| Crystal | Space group | Case | Theory | Remark | Result | observed |
|---|---|---|---|---|---|---|
| ordered Rb1.5Na0.5RuO4 | P-3m1 | - | B3PW91 | doubtful | calculated maximum bandgap in the neighbourhood of the Fermi energy 2.660 eV | - |
| karrooite (Ti2MgO5) | Cmcm | Ir-on-Ti substitution (Ir_Ti), 1 in 12 | DFT-r2SCAN | doubtful | calculated maximum bandgap in the neighbourhood of the Fermi energy 1.250 eV | undoped Ti2MgO5 (Cmcm): band gap = 3.6 eV (298 K) |
| UCs2O2Cl4 | C2/m | neutral vacancy on the Cl sublattice (V_Cl), 36-atom cell | r²SCAN50 | doubtful: the run may have ended in a false, metastable or unconverged electronic or spin state | calculated maximum bandgap in the neighbourhood of the Fermi energy 3.873 eV; calculated electronic gap between occupied and empty levels 3.873 eV; largest atomic spin magnetic moment 0.732 μB | - |
| ordered W0.5Mo0.5S2 | P-6m2 | Br-on-S substitution (Br_S) (next to 3 Mo), 1 in 16 | HSE06+D3(BJ) | - | calculated maximum bandgap in the neighbourhood of the Fermi energy 0.751 eV; calculated electronic gap between occupied and empty levels 0.000 eV | undoped W0.5Mo0.5S2 (alloy, P63/mmc): band gap = 1.4 eV (photoluminescence at ambient conditions) |
| hexagonal WSi2 | P6222 | Te-on-W substitution (Te_W), 1 in 9 | r²SCAN50 | - | calculated maximum bandgap in the neighbourhood of the Fermi energy 1.437 eV; calculated electronic gap between occupied and empty levels 1.437 eV | WSi2 (hexagonal, P6222): band gap = 0.4 eV (film, resistivity vs temperature) |
| Ag2CdGeS4 | Pmn21 | Fe substituting for Ag, 1 in 8 | DFT-r2SCAN | - | calculated maximum bandgap in the neighbourhood of the Fermi energy 0.653 eV; calculated electronic gap between occupied and empty levels 0.000 eV | undoped Ag2CdGeS4 (orthorhombic, Pna2_1, Pna21): band gap = 2.32 eV |
| CdZn5S4Te2 | P3m1 | - | DD-RSH-CAM+SOC | - | calculated maximum bandgap in the neighbourhood of the Fermi energy 1.219 eV; calculated electronic gap between occupied and empty levels 1.219 eV | - |
| SnPdS | P213 | neutral S-on-Pd antisite defect (S_Pd), 24-atom cell | SCAN0 | - | calculated maximum bandgap in the neighbourhood of the Fermi energy 1.194 eV; calculated electronic gap between occupied and empty levels 1.194 eV | - |